Calculated properties

Compound & Symmetry & System & measured & Theory & Remark & Result \\
\hline
LaLi₃Se₃ & R3̄ & - & - & DFT-r2SCAN & - & K_0 37 GPa \\
Br₂NbO & P1̄ & 2D sheet, 2 monolayers & - & r2SCAN+D3(BJ) & doubtful & hole conductivity effective mass (directional harmonic mean) 5.183 m_e \\
C₃Mg₂ & C2/m & Mg diffusing interstitially, ion charge: 2, path: the easiest & - & HSE06 on a learned potential's paths & - & diffusion energy barrier 0.44 eV \\
Si & - & N–Bi defect pair (N_Si–Bi_Si) & - & DFT-r2SCAN & - & complex binding energy (positive means attraction) for (Bi_Si–N_Si)⁰ from Bi_Si⁺ + N_Si⁻ 1.74 eV \\
As₂BaPd₂ & I4/mmm & - & As2BaPd2 (P4/mmm): band gap = 0 eV (a metal, no gap) & r2SCAN+rVV10 & - & computed energy band gap 0.00 eV \\
L12-ordered Fe₃Pt & - & +3% uniaxial deformation along [110] & unstrained Fe3Pt (Cu3Au (L1_2) type, ordered, Pm-3m): saturation moment per atom = 2.2 μB (extrapolated to 0 K, magnetization) & DFT-r2SCAN & - & magnetization M 2.32 μB per atom \\
Ba₂NiO₆Pt & P3̄m1 & - & - & r2SCAN+U & - & shortest Ni–O distance 1.88 Å; shortest Pt–O distance 2.02 Å; shortest Ba–O distance 2.84 Å \\
beta-cristobalite O₂Si & I4̄2d & (001)-plane biaxial strain: +1.6% & unstrained O2Si (phase not stated): band gap = 9.0 eV (300 K) & MS2 & - & computed energy band gap 6.13 eV \\
SrSc3As3 & P21/m & - & - & DFT-r2SCAN & - & V/N 24.6 Å³/atom \\
LiO₂Tb & Pnma & - & - & DFT-r2SCAN & 4f levels left out & computed energy band gap 5.23 eV \\
Ge₂S₂SnTe & P3̄m1 & - & - & PET-OMAD-S (machine-learned potential) & - & V/N 22.7 Å³/atom \\
AuIr₂Sc₄ & R3̄m & - & - & DFT-r2SCAN & - & D_calc 9.388 g/cc; average nearest-neighbor distance 2.735 Å; cell length a 4.586 Å; unit-cell parameter c 22.17 Å; Au-site bond length averaged over the 14 nearest neighbours 3.011 Å \\
I-42d MgSiAs2(001) on P4mm PbTiO3(210) & - & - & - & r2SCAN+rVV10 with HSE06 band edges & - & band offset VBM(MgSiAs₂) − VBM(PbTiO₃) 1.08 eV; band offset CBM(MgSiAs₂) − CBM(PbTiO₃) -0.02 eV \\
BC₂Pr₂ & C2/m & - & - & DFT-r2SCAN & 4f moments left out & magnetization M 0.00 μB per atom \\
Ga₂SeSi & I4̄2d & Si vacancy & - & r2SCAN with HSE06 band edges & further charges may be stable & no-phonon line energy for electron trapping by the defect in charge state -1 1.03 eV; Franck–Condon relaxation energy on electron trapping by the -1 charge state 0.21 eV; average phonon energy for electron capture in charge state -1 22 meV; HR factor S, lower limit (e⁻ capture, charge state -1) 9.6; classical electron capture barrier for charge state -1 0.77 eV; vertical emission energy for radiative electron capture by the -1 state 0.81 eV \\
Sc2HgAl & P4/mmm & - & - & DFT-r2SCAN & - & D_calc 6.454 g/cc; average nearest-neighbor distance 2.971 Å; mean separation ⟨d⟩ between mercury and its 8 closest neighbors 3.016 Å \\